With DFT-HSE06, we obtain for Mg2C3 (C2/m) a calculated smallest direct gap of 3.131 eV.

With DFT-PBEsol, we obtain for Rb2ThAu2S4 (C2/m) (remark: doubtful: this method may have relaxed the cell to another structure than the given one) a calculated smallest direct gap of 0.656 eV.

With DFT-HSE06, we obtain for GeTiO3 (P4mm) (at 8 gigapascals) a calculated smallest direct gap of 3.805 eV and an orientationally averaged effective hole mass (harmonic average) of 0.540 m_0.

Calculations on In2Ga2AlP5 (I-4m2) (in the unit cell of In2Ga2AlAs5) with DFT-r2SCAN yield a calculated smallest direct gap of 1.107 eV.

With DFT-HSE06, we obtain for NaInO2 (P63/mmc) (in the unit cell of NaYO2) a calculated smallest direct gap of 2.944 eV. Measurements on unstrained NaInO2 (rhombohedral delafossite, R-3m) find a band gap of 3.9 eV (powder, diffuse reflectance spectroscopy).

With DFT-HSE06, we obtain for Sr3Ca3GeO8 (C2/m) a calculated smallest direct gap of 3.712 eV.

Calculations on NaH6PO6 (P212121) (at 5 GPa) with DD-r2SCANH yield a calculated smallest direct gap of 10.62 eV.

Calculations on Cu2ZnZrS2Te2 (Fmm2) (at 4 gigapascals) with rev-vdW-DF2 yield a calculated smallest direct gap of 0.948 eV.

Calculations on LiInO2 (R-3m) with PBEsol0 yield a calculated smallest direct gap of 4.716 eV.

With DFT-r2SCAN, we obtain for Pb2CdS3 (Immm) (+4.5% biaxial strain in the (001) plane, other dimensions held) a calculated smallest direct gap of 1.530 eV.

Calculations on Mo3WO12 (Cm) (+2.4% biaxial strain in the (001) plane) with HISS yield a calculated smallest direct gap of 3.456 eV.

Calculations on corundum-type In2O3 (R-3c) (shear strain of +2.25% between the [1-100] and [11-20] directions) with DFT-PBEsol yield a calculated smallest direct gap of 1.111 eV. Measurements on unstrained In2O3 (cubic, Ia-3) find a band gap of 2.8 eV.

Calculations on LiBa4TaNb2O12 (I4/mmm) (in the unit cell of LiSr4TaNb2O12) with DFT-HSE06 yield a calculated smallest direct gap of 4.097 eV.

Calculations on Pb4GeTe5 (I4/mmm) with r2SCAN+rVV10 yield a calculated smallest direct gap of 0.961 eV.

Calculations on Na2CdTe2 (P3m1) with DFT-HSE06 yield a calculated smallest direct gap of 1.360 eV.

Calculations on K2CdGeSe4 (I-42m) with DFT-PBEsol yield a calculated smallest direct gap of 1.747 eV.

Calculations on Ag2HgCl2Br2 (C2) with GW (G0W0@r2SCAN) yield a calculated smallest direct gap of 2.953 eV.

Calculations on Li6TaBiO8 (Fmm2) with GW (G0W0@PBEsol) yield a calculated smallest direct gap of 4.289 eV.

With DFT-HSE06, we obtain for GaNbO4 (C2/m) (+4.5% biaxial strain in (010), no Poisson relaxation) a calculated smallest direct gap of 5.462 eV, a strain energy of 55.78 meV atom⁻¹ and an average in-plane stress (tensile positive) of 13.69 GPa.

With DFT-HSE06, we obtain for BeZn4SSe4 (R3m) a calculated smallest direct gap of 2.716 eV, an orientationally averaged effective hole mass (harmonic average) of 0.378 m_0, a GH of 33.05 GPa, a VRH-averaged elastic modulus E of 85.22 GPa, a c11 of 116.0 GPa and a c12 of 44.65 GPa.

With HSEsol, we obtain for PbSnO3 (R-3) (at 9 GPa) a calculated smallest direct gap of 3.720 eV. As measured, PbSnO3 (Fd-3m) at ambient pressure has a band gap of 2.8 eV (powder, UV-vis diffuse reflectance).

Calculations on the (001) surface of RbTlAu2I4 (I222) (4.3 Å film) with optB88-vdW yield a calculated smallest direct gap of 3.527 eV.

With DFT-r2SCAN, we obtain for C13H11Br2N2Sb (Cm) ((001) in-plane biaxial strain of +1%) a calculated smallest direct gap of 2.316 eV.

Calculations on double perovskite Sr2AlNbO6 with M08-HX yield a calculated smallest direct gap of 7.650 eV.